Calculated properties

Within DFT-r2SCAN, AlC2LiN4 (space group No. 60) is found to have a calculated band gap of 4.02 eV. As2Ba2Cd (space group No. 36) was studied in DFT-PBEsol, where its calculated band gap equals 0.45 eV. Within DFT-PBEsol, Cl6GeK2Zn (space group No. 146) (+1.5% (10-10) biaxial strain) is found to have a calculated band gap of 3.50 eV. BaIn2Mg6 (space group No. 123) was studied in DFT-r2SCAN, where its calculated band gap equals 0.00 eV. Within BLYP, InS6Y3 (space group No. 36) (-2.25% uniaxial strain parallel to [100]) is found to have a calculated band gap of 1.87 eV. Br6NbRb2 (space group No. 139) was studied in r2SCAN+rVV10, where its calculated band gap equals 0.36 eV. AsNdO4 (space group No. 88) was studied in DFT-HSE06 (remark: 4f levels left out), where its calculated band gap equals 6.21 eV. Within DFT-HSE06, BaFe2O4 (space group No. 36) is found to have a calculated band gap of 4.69 eV. Within RS-DDH, CH4N2Se (space group No. 129) is found to have a calculated band gap of 5.93 eV. Sr3Ir5Te13 (space group C2/m) was studied in DFT-PBEsol, where its calculated band gap equals 0.00 eV. Cs3O8W (space group No. 121) was studied in TM, where its calculated band gap equals 0.00 eV. BaGaSi (space group No. 129) was studied in vdW-DF2, where its calculated band gap equals 0.00 eV. Nb3O7F (space group Cmmm) was studied in DFT-HSE06, where its calculated band gap equals 2.97 eV. Experimentally, it has a band gap of 3.39 eV (powder, UV-Vis diffuse reflectance). Within DFT-r2SCAN, Ga3La2SiZn4 (space group No. 115) is found to have a calculated band gap of 0.00 eV. As2Bi4S3 (space group No. 123) was studied in r2SCAN+rVV10, where its calculated band gap equals 0.00 eV. GeMg2O4 (space group No. 55) was studied in DFT-HSE06, where its calculated band gap equals 5.41 eV. Measurements on GeMg2O4 (spinel, Fd-3m) find an optical gap of 5.1 eV (film, spectroscopic ellipsometry). I6NaRb2V (space group No. 12) was studied in DFT-HSE06, where its calculated band gap equals 1.87 eV. AgCsF6Li (space group No. 163) was studied in WC, where its calculated band gap equals 0.00 eV. C13H18F3NO4 (space group No. 4) was studied in DFT-HSE06, where its calculated band gap equals 5.37 eV. Ag3Au4In2(100) surface (space group No. 12) (thickness t = 8.8 Å) was studied in rev-vdW-DF2, where its calculated band gap equals 0.00 eV. Within DFT-HSE06, Ba5O15Sb3Ta (space group No. 156) is found to have a calculated band gap of 2.55 eV. Br3Co (space group No. 12) was studied in r2SCAN+U+rVV10, where its calculated band gap equals 0.00 eV. Al2BeO4 (space group No. 62) was studied in DFT-r2SCAN, where its calculated band gap equals 7.35 eV. In experiments on it, the band gap is 9.0 eV (single crystal, 300 K, estimate from VUV reflection and luminescence excitation spectra). Within DFT-HSE06, BiCs3F6 (space group No. 14) is found to have a calculated band gap of 6.31 eV.